According to r2SCAN with HSE06 band edges, the point defect Sn_{In} in InTaP2O12S (No. 9) has a number of singly occupied orbitals in the +1 charge state of 0.00, a number of singly occupied orbitals in the 0 charge state of 1 and a number of singly occupied orbitals in the -1 charge state of 0.00. At the DFT-r2SCAN level, Zn3AuCu2 (No. 65) shows an interband contribution to ε_2 at 3 eV of 9.2 and an interband contribution to ε_2 at 5 eV of 4.9. At the a dielectric-dependent hybrid + SOC level, β-Al1.5Ga0.5O3/β-AlIn0.5Ga0.5O3 on β-Al0.75Ga1.25O3(010) (remark: this method failed a lab check: barrier for holes) shows a VBM of β-Al1.5Ga0.5O3 relative to β-AlIn0.5Ga0.5O3 of -0.0512 eV. At the DFT-r2SCAN level, Sn4Ni3U3 (No. 220) shows a plasma frequency ω_p of 1.25 eV, an RMS Fermi velocity of 1.15 ×10⁵ m/s and a ρ_0λ product of 39.2 ×10⁻¹⁶ Ω m². According to LDA+U, cubic SrTiO3 (Pm-3m) has a mean high-frequency relative permittivity of 5.687, an isotropically averaged refractive index n(λ → ∞) of 2.385 and a birefringence (n_e − n_o) of 0.000. In experiments on it, the electronic permittivity is 5.1 (cubic perovskite, single crystal, ellipsometry) and the refractive index is 2.38 (cubic, at 656.3 nm). In experiments on SrTiO3 (phase not stated), the size of the birefringence is 0.001 (single crystal, 99% 18O-substituted, ferroelectric, approximate low-temperature maximum, zero field, rotating analyzer). At the DFT-r2SCAN level, Zn6As5 (R-3c) shows a nearest-neighbour spacing d(As–As) of 2.40 angstrom and a shortest Zn–As bond length of 2.47 angstrom. At the DFT-HSE06 level, AlWO4 (No. 12) ((001) in-plane biaxial strain of +2.4%, no out-of-plane cell relaxation) shows a theoretical lowest direct band-gap energy E_dir of 2.358 eV, an energy relative to the unstrained structure of 20.55 meV atom⁻¹ and a half-trace of the in-plane stress tensor (compression negative) of 13.70 GPa. At the DFT-r2SCAN level, Sc8C5 (No. 12) shows an elastic constant C46 of 0.5 GPa. At the DFT-PBEsol level, InCdLiTeSe2 (No. 1) shows a theoretical E_g of 1.10 eV. At the r2SCAN+U level, MnP2O7 (No. 2) shows a V/N of 11.8 Å³/atom. At the r2SCAN+rVV10 level, C10H4AgN2S8 (No. 58) shows a wavelength of the dip in R(λ) of 740 nm and a R at the reflectance dip of 8 %. At the DFT-r2SCAN level, Rh2Zr (No. 12) shows a Zr 4d PDOS at E_F (states/eV/Zr atom) of 0.43 and a Rh 4d PDOS at E_F (states/eV/Rh atom) of 0.74. According to r2SCAN+rVV10, KLiIrBr6 (P-31c) has a plasma frequency ω_p of 0.22 eV, an RMS Fermi velocity of 0.51 ×10⁵ m/s, a ρ_0λ product of 551 ×10⁻¹⁶ Ω m², a minimum plasma frequency of 0.19 eV, a maximum plasma energy ħω_p of 0.23 eV and a figure of merit ρλ along the optimal transport axis of 507 ×10⁻¹⁶ Ω m². At the r2SCAN with HSE06 band edges level, the point defect La_{Ca} in Ta2Ca4O9 (No. 14) (Wyckoff position 4e (0.29, 0.5, 0.77), at the chemical potential limit most favorable to the defect) (remark: further charges may be stable) shows a formation energy with the Fermi level at midgap of -1.43 eV. At the DFT-r2SCAN level, Nb2CaSrO7 (No. 63) shows a V/N of 13.8 Å³/atom. At the r2SCAN+rVV10 level, C14H10F2N2 (No. 14) shows a hydrostatic pressure coefficient of the energy gap of -126 meV/GPa, a theoretical band gap volume deformation potential of 1.55 eV, a theoretical dE_g^dir/d ln V of 1.55 eV and a hydrostatic bulk modulus of 12.2 GPa. At the DFT-r2SCAN level, In6Rh5La7Ge3 (No. 174) shows a La 5d orbital occupancy per atom of 2.1, a band center ε_5d − E_F of occupied La states of -2.16 eV, a La 4f orbital occupancy per atom of 0.2, a band center ε_4f − E_F of occupied La states of -1.42 eV, a Rh 4d orbital occupancy per atom of 8.4 and a band center ε_4d − E_F of occupied Rh states of -2.19 eV. According to r2SCAN+rVV10, Sr6Se5 (No. 12) has a shear modulus of 26.1 GPa, a Young modulus of 64.0 GPa, a Poisson's ratio (μ) of 0.23, a mass density of 4.22 g cm⁻³, a hydrostatic bulk modulus of 39.0 GPa and an elastic anisotropy (universal index) of 0.36. According to r2SCAN+rVV10 and r2SCAN, ZrP2Se6 (R3) has a Frohlich constant for electrons of 0.849, an E_b (electron polaron) of 26 meV and an effective LO phonon energy ħω_LO of 31 meV. At the DFT-r2SCAN level, Y2ZnAl (Fm-3m) shows a V/N of 23.2 Å³/atom. At the DFT-r2SCAN level, N_{C}-N_{C} in 3C-SiC shows an E_rel (lowest found at r = 4.36 Å, q = +2, zero at the nearest pair) of -0.18 eV. According to DFT-PBEsol, AlGa2In2As5 (No. 119) has a V/N of 24.8 Å³/atom. At the DFT-HSE06 level, Cu3Pr3Sb4 (No. 220) (remark: 4f levels left out) shows a theoretical E_g of 0.45 eV. At the PET-MAD-S 1.6 (machine-learned potential) level, InZn2AgS4 (No. 121) shows a V/N of 21.9 Å³/atom.